Simulation summary

Within DFT (r2SCAN), Ba5PtAg (P21/m) is found to have a distance to the convex hull of 47 meV/atom, an E_coh per atom of 3.04 eV per atom, a density of states at the Fermi energy of 0.91 per eV per atom, a bare electronic specific heat coefficient γ of 14.98 mJ/(mol K²), a calculated density of 4.83 g/cc and a formation energy E_f calculated with spin–orbit coupling (SOC) of -0.340 eV per atom. Within PBEsol+DMFT, the (0001) surface of Ta2NbCo9 (R-3m) (6.2 Å film) is found to have a γ of 90.62 mJ/(mol K²). Experiment gives Si (Fd-3m) a linear thermal expansion coefficient of 2.7 10⁻⁶/K (polycrystal, 298 K, polysilicon), a Grüneisen parameter of 0.466 (295 K, from compiled thermal expansion), a heat capacity of 4.8 cal/(mol K) (298 K) and a standard entropy of 18.81 J/(mol K) (298.15 K, evaluated compilation). lonsdaleite Si was studied in PET-OMAD-S (machine-learned potential), where its average linear thermal expansion coefficient at 300 K equals 2.979 ppm/K, its Grüneisen parameter at 300 K equals 0.472, its constant-pressure heat capacity at 300 K equals 20.14 J/(mol K) and its S at 298.15 K equals 20.59 J/(mol K). YZn10Ga2 (#69) was studied in DFT (r2SCAN), where its distance to the convex hull equals 50 meV/atom, its E_coh per atom equals 2.05 eV per atom, its density of states at the Fermi energy equals 0.26 per eV per atom, its bare electronic specific heat coefficient γ equals 7.9 mJ/(mol K²) and its calculated density equals 7.24 g/cc. Within DFT (r2SCAN), ZrRuPdIn (#216) is found to have a distance to the convex hull of 85 meV/atom, an E_coh per atom of 5.19 eV per atom, a density of states at the Fermi energy of 0.73 per eV per atom, a bare electronic specific heat coefficient γ of 6.88 mJ/(mol K²) and a calculated density of 9.93 g/cc. Experiment gives LuVO3 (Pnma) a heat capacity of 99.6 J/(mol K) (298 K). Within r2SCAN+U, LuVO3 (Pnma) is found to have an isochoric molar heat capacity at 50 K of 14.5 J/(mol K), an isochoric molar heat capacity at 100 K of 36.5 J/(mol K), an isochoric molar heat capacity at 200 K of 74.5 J/(mol K), an isochoric molar heat capacity at 298 K of 95.5 J/(mol K), an isochoric molar heat capacity at 600 K of 116.0 J/(mol K) and an isochoric molar heat capacity at 1000 K of 121.5 J/(mol K). Within DFT (r2SCAN), Mg2NiAu8 (#71) is found to have a distance to the convex hull of 78 meV/atom, an E_coh per atom of 3.45 eV per atom, a density of states at the Fermi energy of 0.36 per eV per atom, a bare electronic specific heat coefficient γ of 9.3 mJ/(mol K²), a calculated density of 14.72 g/cc and a formation energy E_f calculated with spin–orbit coupling (SOC) of -0.230 eV per atom. Ba7AgBi2O2 (#139) was studied in r2SCAN+rVV10, where its distance to the convex hull equals 41 meV/atom, its E_coh per atom equals 3.94 eV per atom, its density of states at the Fermi energy equals 0.16 per eV per atom, its bare electronic specific heat coefficient γ equals 4.6 mJ/(mol K²), its calculated density equals 6.05 g/cc and its formation energy E_f calculated with spin–orbit coupling (SOC) equals -1.473 eV per atom. Within PBEsol+DMFT, Cu2GaBiO6 (#146) is found to have a γ of 18.79 mJ/(mol K²). Within r2SCAN+U, LaCoSeO6 (P312) is found to have a phonon contribution to the entropy (T = 50 K) of 9.9 J/(mol K), a phonon contribution to the entropy (T = 100 K) of 36.0 J/(mol K), a phonon contribution to the entropy (T = 200 K) of 94.5 J/(mol K), a phonon contribution to the entropy (T = 298 K) of 150.3 J/(mol K), a phonon contribution to the entropy (T = 600 K) of 279.9 J/(mol K) and a phonon contribution to the entropy (T = 1000 K) of 387.9 J/(mol K). Within r2SCAN+rVV10, AuNb2Se6 (#12) is found to have a distance to the convex hull of 20 meV/atom, an E_coh per atom of 4.42 eV per atom, a density of states at the Fermi energy of 0.34 per eV per atom, a bare electronic specific heat coefficient γ of 7.20 mJ/(mol K²), a calculated density of 6.98 g/cc and a formation energy E_f calculated with spin–orbit coupling (SOC) of -0.698 eV per atom. Within PBEsol+DMFT, LiAgCu4Ga2S8 (#38) is found to have a γ of 24.27 mJ/(mol K²). amorphous Te-Sb-As-Sn (27 at.% Sb, 22 at.% As and 15 at.% Sn, balance Te) was studied in r2SCAN+rVV10 (remark: a learned potential made the glass), where its vibrational entropy (300 K) equals 5.75 k_B per atom and its zero-point energy equals 19.0 meV/atom. CoTe5 (#10) (at 1 GPa) was studied in PBEsol+DMFT, where its γ equals 10.260 mJ/(mol K²). Within PBEsol+DMFT, FeIr2Rh (#119) (at 4 GPa) is found to have a γ of 35.156 mJ/(mol K²). Within r2SCAN+U, Cr(SO4)F (#2) is found to have an isochoric molar heat capacity at 50 K of 13.3 J/(mol K), an isochoric molar heat capacity at 100 K of 42.0 J/(mol K), an isochoric molar heat capacity at 200 K of 86.1 J/(mol K), an isochoric molar heat capacity at 298 K of 113.4 J/(mol K), an isochoric molar heat capacity at 600 K of 150.5 J/(mol K) and an isochoric molar heat capacity at 1000 K of 164.5 J/(mol K). Within DFT (r2SCAN), CuSn with 5/10 substitution of Cu atoms by Ni is found to have an excess volume relative to the pure elements of -8.10 %, an energy of formation ΔEf of -0.172 eV/atom and an energy with respect to the most stable combination of other phases of -0.0096 eV/atom. ZrTi5Ga2N2 (#38) was studied in PBEsol+DMFT, where its γ equals 17.20 mJ/(mol K²). SrLa2Co (#160) was studied in DFT (r2SCAN), where its distance to the convex hull equals 79 meV/atom, its E_coh per atom equals 3.56 eV per atom, its density of states at the Fermi energy equals 0.73 per eV per atom, its bare electronic specific heat coefficient γ equals 6.88 mJ/(mol K²) and its calculated density equals 4.79 g/cc. Within r2SCAN+rVV10, amorphous tantalum titanium hafnium oxide (Ta0.75Ti0.14Hf0.11O2.375) (remark: a learned potential made the glass) is found to have a vibrational entropy (300 K) of 2.39 k_B per atom and a zero-point energy of 71.9 meV/atom. Within PBEsol+DMFT, TiGe (#123) is found to have a γ of 3.042 mJ/(mol K²). Within DFT (r2SCAN), AcUPu2O8 (#47) is found to have a distance to the convex hull of 59 meV/atom, an E_coh per atom of 6.78 eV per atom, a density of states at the Fermi energy of 0.40 per eV per atom, a bare electronic specific heat coefficient γ of 11.2 mJ/(mol K²), a calculated density of 10.72 g/cc and a formation energy E_f calculated with spin–orbit coupling (SOC) of -3.627 eV per atom. In the lab, GeO2 (P3221) shows a heat capacity of 52.1 J/(mol K) (hexagonal). In the lab, GeO2 (amorphous) shows a linear thermal expansion coefficient of 6 10⁻⁶/K (glass) and a Grüneisen parameter of 0.2 (293 K). In the lab, GeO2 (rutile, P42/mnm) shows a linear thermal expansion coefficient of 1.7 10⁻⁶/K (along c, 298 K). In the lab, GeO2 (tetragonal, P42/mnm) shows a linear thermal expansion coefficient of 7.01 10⁻⁶/K (in the basal plane, 300 K). Within PET-OMAD-S (machine-learned potential), alpha-quartz GeO2 is found to have a softest optical mode frequency at q = 0 (negative if unstable) of 114.7 1/cm, an average linear thermal expansion coefficient at 300 K of 9.544 ppm/K, a linear thermal expansion coefficient perpendicular to the c axis at 300 K of 11.95 ppm/K, an αc at 300 K of 4.732 ppm/K, a Grüneisen parameter at 300 K of 0.455 and a constant-pressure heat capacity at 300 K of 53.76 J/(mol K). ScMnSb2 (P4/nmm) was studied in DFT (r2SCAN), where its distance to the convex hull equals 119 meV/atom, its E_coh per atom equals 3.65 eV per atom, its density of states at the Fermi energy equals 0.24 per eV per atom, its bare electronic specific heat coefficient γ equals 2.28 mJ/(mol K²), its calculated density equals 6.37 g/cc and its formation energy E_f calculated with spin–orbit coupling (SOC) equals -0.558 eV per atom.